formula, symmetry, system, functional, remark, result, experimental value
LiCd2GaS4, No. 82, +3% biaxial strain in the (001) plane, hybrid DFT (HSE06), -, V/N 23.0 Å³ per atom, -
Y2MgNiO6, R-3, -, r2SCAN+U, -, V_zz at the Ni nucleus -0.71 ×10²¹ V/m²; η of the EFG at Ni 0.00; magnitude of the Ni quadrupole coupling constant 2.78 MHz; highest Ni NQR frequency 1.39 MHz; V_zz at the O nucleus 9.60 ×10²¹ V/m²; η of the EFG at O 0.27, -
Sr3Mn2O6, No. 139, -, DFT (r2SCAN), -, magnetization M 0.00 μB per atom, -
HgZn2Se3, No. 9, "neutral Zn vacancy (VZn), site 4a at 0.0 0.42 0.0, Zn-rich", r2SCAN+rVV10, -, unrelaxed formation energy E_f 3.66 eV; variation of the total magnetic moment 0.0 μ_B, -
Ag5Al, P4/mmm, +0.75% uniaxial strain along [100], DFT-PBEsol, -, V/N 16.4 Å³ per atom, -
TaNbMo6, No. 123, -, r2SCAN+rVV10, -, DOS near E_F (about ±0.4 eV) 0.487 states/eV per atom, -
KNaCuP, No. 11, -, DFT (r2SCAN), -, b-axis hole effective mass 0.89 mₑ; effective hole mass along the crystallographic c axis 1.8 mₑ; m_h* (⊥ bc plane) 4.4 mₑ, -
"Al0.3125Ga0.6875As0.9375P0.0625/GaAs heterojunction, (001) orientation, at the in-plane lattice constant of GaAs", -, -, HSE06 + spin-orbit coupling, -, conduction band offset ΔE_c (positive if lower in Al0.3125Ga0.6875As0.9375P0.0625) -0.264 eV; valence band offset ΔE_v (positive if lower in GaAs) -0.204 eV; theoretical E_g(Al0.3125Ga0.6875As0.9375P0.0625) 1.772 eV; theoretical E_g(GaAs) 1.304 eV, -
β-CrPO4, Cmcm, -, r2SCAN+U, -, percentage lattice strain Δa/a at 1% volume dilatation 0.09; Δb/b (%) per 1% ΔV/V 0.43; percent expansion of the c axis for 1% volume expansion 0.49, -
Ir(111) deposited on litharge-type SnO(001), -, -, r2SCAN+rVV10, this method failed its lab check, ideal work of separation 2.08 J/m²; W_ad (capped at 2γ_metal) 2.08 J/m²; contact angle 106 °, -
β-MoGe2, No. 139, -2.4% uniaxial strain along [100], PET-MAD-S 1.6 (machine-learned potential), -, "E(ε) − E(0) 7.327 meV atom⁻¹; σ (uniaxial, tension positive) -6.578 GPa", -
Zn7PtTa16O48, C2/m, -, r2SCANh, -, V/N 11.5 Å³ per atom, -
PtBr2I2, Cmmm, -, rev-vdW-DF2, -, ΔH_f -0.52 eV per atom, -
MnNi2Al4, No. 166, "neutral Ni vacancy (VNi), 28-atom cell", hybrid DFT (HSE06), -, DOS near E_F (about ±0.4 eV) 0.255 states/eV per atom; spin polarization P close to the Fermi level 11.02 %; cell spin magnetic moment 14.66 μ_B; largest local spin magnetic moment μ_spin 3.863 μ_B, -
(001) Zr5Ga surface, No. 65, terminated by Zr2Ga over 3 Zr, DFT (r2SCAN), -, WF 3.50 eV, -
phenanthrene (C14H10), -, at 6 GPa, HSE06+D3(BJ), doubtful: the cell isn't fully relaxed; without LO-TO splitting, maximum zone-center phonon frequency (no LO-TO splitting) 3305 cm⁻¹, "C14H10 (P21) at ambient pressure: highest zone-centre phonon 3088 cm⁻¹ (295 K, Raman scattering)"